Calculated properties

As measured, unstrained GaPO4 (P3121) has an electronic permittivity of 2.57 (optical). As measured, unstrained GaPO4 (quartz type, P3121) has a refractive index of 1.603 (at 589 nm). According to r2SCAN+D3(BJ), GaPO4 (Cmcm) (on the lattice of GaVO4) has a lowest Γ-point phonon frequency excluding acoustic modes (imaginary reported as negative) of -84.12 cm-1, a one-third of the trace of the high-frequency dielectric tensor of 3.188 and a static refractive index n(0) averaged over directions of 1.786. At the GGA-PBEsol level, intermetallic TaIrCo4 (F-43m, #216) shows a lowest Γ-point phonon frequency excluding acoustic modes (imaginary reported as negative) of 104.0 cm-1. At the GGA-PBEsol level, silver indium gallium oxide (Ag2InGaO4) (Pmma, #51) shows a lowest Γ-point phonon frequency excluding acoustic modes (imaginary reported as negative) of 30.82 cm-1. According to HSE, intermetallic CaYIr4 (F-43m, #216) has a lowest Γ-point phonon frequency excluding acoustic modes (imaginary reported as negative) of 22.34 cm-1. According to GGA-PBEsol, scandium bismuth sulfide (ScBiS3) (R3c, #161) (+0.8% uniaxial deformation along [1-100]) has a lowest Γ-point phonon frequency excluding acoustic modes (imaginary reported as negative) of 55.74 cm-1. According to HSE, yttrium zirconium phosphide (YZrP2) (R-3m, #166) has a lowest Γ-point phonon frequency excluding acoustic modes (imaginary reported as negative) of 146.6 cm-1. According to PET-OMat-S (machine-learned potential), RbCsHCl (R3m, #160) (+0.8% equibiaxial strain in (0001)) has a lowest Γ-point phonon frequency excluding acoustic modes (imaginary reported as negative) of 44.76 cm-1. At the SevenNet-l3i5+D3(BJ) (machine-learned potential) level, Zr3S2Se4 (R3, #146) (under 0.5 GPa pressure) shows a lowest Γ-point phonon frequency excluding acoustic modes (imaginary reported as negative) of 67.95 cm-1. According to r²SCAN, lithium sulfide (Li2S) (Pnma, #62) has a lowest Γ-point phonon frequency excluding acoustic modes (imaginary reported as negative) of 81.95 cm-1, a one-third of the trace of the high-frequency dielectric tensor of 4.090 and a static refractive index n(0) averaged over directions of 2.022. At the PET-OMAD-S (machine-learned potential) level, SnGeSi2O8 (C2/m) shows a lowest Γ-point phonon frequency excluding acoustic modes (imaginary reported as negative) of 149.2 cm-1, a directionally averaged lattice thermal conductivity κL at 300 K of 23.79 W m⁻¹ K⁻¹ and an average lattice thermal conductivity of the isotopically pure crystal at 300 K of 24.79 W m⁻¹ K⁻¹. According to r2SCAN+D3(BJ), TiN2O6F2 (P-3, #147) has a lowest Γ-point phonon frequency excluding acoustic modes (imaginary reported as negative) of 133.4 cm-1. According to GGA-PBEsol, chalcopyrite ZnSiSb2 (-0.5% equibiaxial strain in (100)) has a lowest Γ-point phonon frequency excluding acoustic modes (imaginary reported as negative) of 51.86 cm-1. At the GGA-PBEsol level, MoSbF6 (R-3, #148) shows a lowest Γ-point phonon frequency excluding acoustic modes (imaginary reported as negative) of 80.95 cm-1. At the HSE12s+SOC level, RbCs2PF6 (Fm-3m, #225) (lattice fixed to that of Cs2RbAsF6) shows a lowest Γ-point phonon frequency excluding acoustic modes (imaginary reported as negative) of -273.3 cm-1. According to PET-MAD-S 1.6 (machine-learned potential), Zn4SSe2Te (Pmm2, #25) has a lowest Γ-point phonon frequency excluding acoustic modes (imaginary reported as negative) of 55.91 cm-1. According to PET-OMat-S (machine-learned potential), Mg2LaPt2 (I4/mmm) has a lowest Γ-point phonon frequency excluding acoustic modes (imaginary reported as negative) of 70.94 cm-1.